Simulation summary

Cs$_{2}$FeF$_{5}$ in P4/mmm, No. 123 was studied in r2SCAN+rVV10, where its cell volume per atom equals 21.2 Å³/atom. KCr$_{2}$HfO$_{8}$ in C2/m, No. 12 was studied in r2SCAN+U, where its cell volume per atom equals 16.5 Å³/atom. CuCd$_{2}$InSe$_{4}$ in Cm, No. 8 was studied in DFT-r2SCAN, where its cell volume per atom equals 26.7 Å³/atom. Sc$_{4}$HfN$_{4}$ in I4/m, No. 87 was studied in DFT-PBEsol, where its cell volume per atom equals 12.5 Å³/atom. Within CHGNet 0.3.0 (machine-learned potential), Sr2Al2O5 in P4/mmm is found to have a cell volume per atom of 12.3 Å³/atom. Ti2Bi in I41/acd was studied in DFT-r2SCAN, where its cell volume per atom equals 21.3 Å³/atom. ZnAl5S8 in F-43m was studied in DFT-r2SCAN, where its cell volume per atom equals 18.0 Å³/atom. Experiment gives CuAl (C2/m) a volume of 14.03 Å³/atom (diffraction). Within DFT-PBEsol, CuAl in P2$_{1}$3, No. 198 is found to have a cell volume per atom of 13.3 Å³/atom. Within r2SCAN+U, a chemically disordered alloy of (Fe$_{0.25}$Ti$_{0.75}$)$_{2}$O$_{3}$ in R$\bar{3}$c, No. 167 is found to have a cell volume per atom of 10.7 Å³/atom. Within N12, Ru$_{5}$Ga in Cmmm, No. 65 is found to have a cell volume per atom of 13.7 Å³/atom. perovskite strontium hafnium sulfide was studied in r2SCAN+rVV10, where its cell volume per atom equals 23.0 Å³/atom. Within DFT-PBEsol, Mn$_{8}$C$_{3}$N in C2/m, No. 12 is found to have a cell volume per atom of 9.3 Å³/atom.